Calculated properties

Si2Ge3C (Imm2) by GGA-PBEsol => softest optical mode frequency at q = 0 (negative if unstable) 87.90 cm-1
Y2GaAl (P2_1/m) by r²SCAN => Ga–Al nearest-neighbor distance 2.60 angstrom, Y–Ga nearest-neighbor distance 3.06 angstrom
InNbO4 (P2/c) by the Bethe-Salpeter equation (on r2SCAN's bands) => lowest singlet exciton binding energy from the Bethe–Salpeter equation 0.748 eV, singlet–triplet energy gap ΔEST 103.6 meV, f_osc (first bright exciton, optimal polarization) 2.2 per nm³, total oscillator strength per unit volume of the lowest-energy bright exciton 0.75 per nm³, energy spacing from the lowest singlet exciton (S1) to the first nondark one 104 meV, E(first bright exciton) − E(S1) 104 meV
SrSeO4 (P21/c), holes by HSE06 + spin-orbit coupling (remark: The holes are so heavy that they may hop rather than move in bands, which the calculation assumes) => thermopower S with 1e+18 carriers/cm³ at 300 K 765 μV/K, thermopower S with 1e+19 carriers/cm³ at 300 K 567 μV/K, thermopower S with 1e+20 carriers/cm³ at 300 K 369 μV/K, thermopower S with 1e+21 carriers/cm³ at 300 K 173 μV/K
cubic SnF3(100) grown on cubic xenon(100) by r2SCAN+rVV10 => work of separation W_sep 0.170 J/m2, shortest interatomic distance across the interface 3.38 angstrom, interface dipole (ID) 0.361 eV
PdAuZnAl (P4mm) by r²SCAN => formation energy per atom -0.53 eV/atom
Y3PdZn8 (R3m) by r²SCAN => lightness (L*) 80, CIELAB red-green coordinate a* 0.00, CIELAB b* (+ yellow, − blue) 9, CIELAB chroma C* 9
NbWCN (Pm) by MACE-MPA-0 (machine-learned potential) => formation energy per atom -0.39 eV/atom
Rh5PdPt6 (Immm) by r²SCAN => PDOS(EF) of rhodium 4d orbitals per eV per atom of Rh 1.86, PDOS(EF) of palladium 4d orbitals per eV per atom of Pd 1.03, PDOS(EF) of platinum 5d orbitals per eV per atom of Pt 1.17
NdCdGa (P-62m) by HSE => intrinsic Seebeck coefficient along the a axis at 300 K -5 μV/K, intrinsic Seebeck coefficient along the a axis at 600 K -17 μV/K, intrinsic Seebeck coefficient along the a axis at 900 K -29 μV/K, undoped c-axis Seebeck coefficient at 300 K -17 μV/K, undoped c-axis Seebeck coefficient at 600 K -26 μV/K, undoped c-axis Seebeck coefficient at 900 K -22 μV/K
α-magnesium hydride (P4_2/mnm) by MACE-MPA-0 (a learned potential that was trained on PBE), at its own relaxed structure and not DFT's => V/N 10.1 Å³ per atom [experimental value: volume = 10.27 Å³/atom (diffraction)]
LaAlSe2 (Pmn2_1) by HSE => calculated electronic band gap 1.64 eV
FeAm2SbO7 (Imma) by HSE => largest sphere-integrated Am moment magnitude 5.37 Bohr magnetons, largest sphere-integrated Fe moment magnitude 4.08 Bohr magnetons
LiFeSi2O6 (P21/c) by r2SCAN+U => hull distance 0.0 meV/atom, calculated density 3.43 g cm⁻³
RbPb2BiCl8 (P2/m) by r2SCAN+rVV10 => occupied Bi 6s band center relative to the valence band maximum -9.27 eV, number of electrons in occupied 6p states per Bi atom 1.8, number of electrons in occupied 3p states per Cl atom 5.5, occupied Cl 3p band center relative to the valence band maximum -1.90 eV
Cd2Si2AsP3 (C2), As vacancy by DD-RSH-CAM => (3+/2+) charge transition level above the VBM 0.25 eV, (3+/2+) charge transition level below the CBM 1.69 eV, (2+/1+) charge transition level above the VBM 0.31 eV, (2+/1+) charge transition level below the CBM 1.62 eV, (1+/0) charge transition level above the VBM 0.65 eV, (1+/0) charge transition level below the CBM 1.29 eV